First-principles data

zinc-blende InP (F-43m), -0.75% biaxial strain in the (111) plane by PBEsol => lattice parameter along the a axis 5.861 Å, calculated density 4.810 g/cm³, average nearest-neighbor distance 2.536 Å, shortest In–neighbor distance in the first coordination shell 2.536 Å, maximum distance from In to its first-shell neighbors 2.544 Å, out-of-plane strain normal to (111) 0.461 % [measured: unstrained InP (cubic -43m, F-43m): density = 4.787 g/cm³; unstrained InP (cubic, F-43m): a = 5.87 Å (single crystal)]
WMo2 (Fmmm) by PBE => lattice parameter along the a axis 3.170 Å, cell length b 4.482 Å, c-axis lattice parameter 13.46 Å, calculated density 13.05 g/cm³, average nearest-neighbor distance 2.743 Å, shortest interatomic distance 2.741 Å
InGa3Te2Se2 (P3m1), Hg substituting for Ga (next to 1 Ga and 3 Se), 1 in 12 by PBE+D3(BJ) => lattice parameter along the a axis 4.019 Å, c-axis lattice parameter 16.38 Å, mean distance between the dopant and its 4 nearest neighbours 2.675 Å, relative change in volume per atom -0.111 %
delta-AuSn (P6₃/mmc) by PBEsol => lattice parameter along the a axis 4.336 Å, c-axis lattice parameter 5.534 Å, calculated density 11.63 g/cm³, average nearest-neighbor distance 2.814 Å [measured: a = 4.323, c = 5.523 Å (NiAs (B8) type, powder, X-ray diffraction), density = 11.6 g/cm³ (NiAs type)]
full-Heusler LuPd₂Sn by PBEsol => lattice parameter along the a axis 6.622 Å, calculated density 11.58 g/cm³, average nearest-neighbor distance 2.868 Å [measured: a = 6.64 Å (polycrystal, powder X-ray diffraction)]
CrMnB8 (C2/m), +1% biaxial strain in the (001) plane by PBEsol => lattice parameter along the a axis 7.217 Å, cell length b 2.907 Å, c-axis lattice parameter 7.100 Å, calculated density 4.361 g/cm³, average nearest-neighbor distance 1.791 Å, shortest B–neighbor distance in the first coordination shell 1.719 Å
rhombohedral Bi, pressure: 2 GPa by PBEsol => lattice parameter along the a axis 4.484 Å, c-axis lattice parameter 11.34 Å, calculated density 10.55 g/cm³, average nearest-neighbor distance 3.063 Å, shortest Bi–neighbor distance in the first coordination shell 3.063 Å, maximum distance from Bi to its first-shell neighbors 3.360 Å [measured: Bi (hexagonal axes, R-3m) at ambient pressure: a = 4.55 Å; Bi (rhombohedral, R-3m) at ambient pressure: density = 9.8 g/cm³ (298 K)]
ordered AlP₀.₇₅As₀.₂₅ (R3m) by PBE => lattice parameter along the a axis 3.932 Å, c-axis lattice parameter 38.53 Å, calculated density 2.663 g/cm³, average nearest-neighbor distance 2.393 Å, shortest interatomic distance 2.383 Å
InSb by PBEsol => lattice parameter along the a axis 6.522 Å, average nearest-neighbor distance 2.824 Å, average nearest-neighbor distance around In (CN = 4) 2.824 Å [measured: a = 6.479 Å (sphalerite, 298 K)]
ScAl (R-3m), point defect Fe_{Al}, (111)-oriented, in-plane biaxial strain of +4.5%, 1 of 16 sites doped by PBEsol => lattice parameter along the a axis 4.943 Å, c-axis lattice parameter 5.723 Å, mean distance between the dopant and its 8 nearest neighbours 2.879 Å, relative change in volume per atom -0.662 %
CaMg₂As₂ (P-3m1), (0001)-plane biaxial strain: -0.75% by PBEsol => lattice parameter along the a axis 4.305 Å, c-axis lattice parameter 7.074 Å, calculated density 3.489 g/cm³, average nearest-neighbor distance 2.708 Å, shortest As–neighbor distance in the first coordination shell 2.625 Å, maximum distance from As to its first-shell neighbors 3.038 Å [measured: unstrained CaMg2As2 (Al2CaSi2 type, P-3m1): a = 4.34, c = 7.13 Å (X-ray diffraction), density = 3.4 g/cm³ (X-ray density)]
PbZrO₃ (Amm2), (001)-plane biaxial strain: +1.6% by r²SCAN => lattice parameter along the a axis 4.204 Å, cell length b 5.990 Å, c-axis lattice parameter 5.936 Å, calculated density 7.697 g/cm³, average nearest-neighbor distance 2.111 Å, shortest Zr–neighbor distance in the first coordination shell 2.030 Å [measured: PbZrO3 (Amm2): a = 4.134, b = 5.89, c = 5.897 Å (diffraction, on the paper's own axes); unstrained PbZrO3 (Pbam): density = 8.3 g/cm³]